NaAgBaFeV₂O₈ (P3m1), +2% biaxial strain in (0001), no Poisson relaxation by HSE (remark: doubtful: a missing or small moment may come from starting with too little spin, or none) -> calculated Eg 2.99 eV
CaMn₃(CO₃)₄ (R32) by HSE -> calculated Eg 5.15 eV
BaGe₂S₅ (Fd-3m) by HSE -> calculated Eg 3.36 eV
FeBrCl (Cmc2₁) by HSE -> calculated Eg 3.04 eV
MgPb₄Se₄S (Immm) by PBE0 -> calculated Eg 1.37 eV
ordered Cs₀.₈₇₅Li₀.₁₂₅Ge (Pa-3) by r²SCAN -> calculated Eg 1.51 eV
magnesium lead zinc telluride MgPb₂ZnTe₄ (I-4) by HSE -> calculated Eg 1.39 eV
radium chromium uranium oxide Ra₂CrUO₆ (Fm-3m) by HSE -> calculated Eg 3.90 eV
rubidium potassium sodium arsenide RbKNaAs (P6₃mc) by rSCAN -> calculated Eg 0.46 eV
manganese bismuth telluride (R-3m) by B3LYP (remark: it relaxed far from the starting structure) -> calculated Eg 1.62 eV [experimental value: band gap = 0.17 eV (single crystal, 30 K, infrared interband onset)]
Fe-Ir-Pt compound FeIr₂Pt (C2/m) by HSE -> calculated Eg 0.00 eV
W-Co compound W₃Co (Pm-3n) by HSE12s -> calculated Eg 0.00 eV